Calculated properties

| formula | symmetry | case | method | remark | result | observed |
|---|---|---|---|---|---|---|
| MgCN$_2$ | R$\bar{3}$m | - | GLLB-SC | - | hole mass (harmonic mean over directions) 1.536 m_e | - |
| SnRbBr$_3$ | R3c | - | DD-RSH-CAM with spin-orbit coupling | - | calculated excess of the least direct gap over the band gap by DD-RSH-CAM 0.02 eV | - |
| fluorite-type NbH$_2$ | Fm$\bar{3}$m | - | PET-OMAD-S (machine-learned potential) | - | lowest optical phonon at the zone centre (negative if imaginary) 1085 cm⁻¹ | - |
| CsCl-type TaRu | - | - | TPSS | - | volume 15.7 Å³ per atom | volume 16.19 Å³/atom (diffraction) |
| Sn$_4$AuRb$_5$ | I$\bar{4}$ | - | HSE | - | calculated least direct gap 1.11 eV | - |
| CrNiLiF$_6$ | R3 | - | r²SCAN | - | largest atomic moment 2.39 μB; magnetisation 0.00 T; lead of parallel spins over the best other order -9.5 meV per magnetic atom | - |
| Cu$_2$CsAsO$_4$ | I4/mcm | - | HSE | - | calculated least direct gap 3.14 eV | - |
| FeTiAs | P4/nmm | double counting: fixed, kelvin: 600 | PBEsol+DMFT at 600 K with a fixed double counting, paramagnetic | - | paramagnet's gap by DMFT 0.0 eV; mass enhancement by DMFT 1.5; electronic heat capacity coefficient γ by DMFT, per formula unit 11.5 mJ/(mol K²); paramagnet's largest lasting local moment along one axis by DMFT 0.5 μB; largest instantaneous local moment along one axis by DMFT 1.78 μB | - |
| akimotoite (MgSiO$_3$) | R$\bar{3}$ | - | PET-OMAD-S (machine-learned potential) | without LO-TO splitting | highest zone-center phonon frequency 774 cm⁻¹ | highest zone-centre phonon 802 cm⁻¹ (powder, 293 K, Raman spectroscopy) |
| CdZn2S2Se | I-4m2 | - | DFT-LDA | - | elastic constant C33 99.35 GPa; elastic constant C44 38.17 GPa; Poisson's ratio (Hill average) 0.333; longitudinal speed of sound in a polycrystal 4.713 km/s; transverse speed of sound in a polycrystal 2.361 km/s; elastic Debye temperature 283.4 K | - |
| GaMgCl$_3$ | R3c | - | HSE | - | calculated band gap 4.94 eV | - |
| Hg3S2Cl2 | C222 | - | HSE | - | calculated least direct gap 3.29 eV | Hg3S2Cl2 (Pm-3n): band gap 2.56 eV (powder, 295 K, diffuse reflectance) |
| TaUFrO$_6$ | P2/c | temperature: 300 | GGA-PBEsol | - | lattice thermal conductivity in its best direction at 300 K by the Boltzmann equation in PBEsol 1.34 W/(m K); mean lattice thermal conductivity with one isotope of each element at 300 K by the Boltzmann equation in PBEsol 1.29 W/(m K); share of the heat-carrying phonons' scattering that is by four-phonon collisions at 300 K by the Boltzmann equation in PBEsol 15 %; free path beyond which half of the heat is carried at 300 K by the Boltzmann equation in PBEsol 3.4 nm | - |
| TiZrPtS$_6$ | - | freestanding sheet | DFT-LDA | - | mean electron effective mass 1.75 electron masses | - |
| Ga2Al4O9 | P-3c1 | - | r²SCAN | - | formation energy -2.89 eV per atom | - |
| Cd$_2$Na | P6/mmm | - | r²SCAN | - | formation energy -0.12 eV per atom | Cd2Na (γ): formation enthalpy -35 kJ/mol, or -0.121 eV/atom |
| Cd$_2$CSe$_2$Br$_4$ | P2/m | - | r2SCAN+rVV10 with independent particles and HSE06's gap, at 589 nm | - | birefringence at 589 nm, if that lies below the direct gap 0.728; refractive index at 589 nm, if that lies below the direct gap 2.19 | - |
| FeSbO$_3$ | Pcca | - | r2SCAN+rVV10 | - | calculated least direct gap 1.89 eV | - |
| Ge$_2$Si | I4$_1$/amd | +2% biaxial strain in the (001) plane | PET-OMAD-S (machine-learned potential) | - | energy relative to the unstrained cell 6.208 meV/atom; mean in-plane stress, positive in tension 2.249 GPa | - |
| Co$_2$LiSb$_3$As$_3$ | R$\bar{3}$ | - | GGA-PBE | - | density 6.92 g/cm³; energy above competing phases 108 meV/atom; cohesive energy 3.39 eV/atom; states at Fermi level 0.44 per eV per atom | - |
| orthorhombic TiCaO$_3$ | - | - | r²SCAN | - | mean lattice thermal conductivity with one isotope of each element at 300 K by the Boltzmann equation in r2SCAN 3.15 W/(m K); share of the heat-carrying phonons' scattering that is by four-phonon collisions at 300 K by the Boltzmann equation in r2SCAN 20 % | - |
| PtSrO$_3$ | Cmcm | - | vdW-DF3-opt2 | - | energy to give off O2 2.11 eV per molecule | - |
| CuAu-type GaInAs$_2$ | - | - | r²SCAN | - | volume 25.6 Å³ per atom | - |
| Ce2Ni5Zn2 | R-3m | - | GGA-PBE | - | net magnetic moment 0.00 μB per atom | - |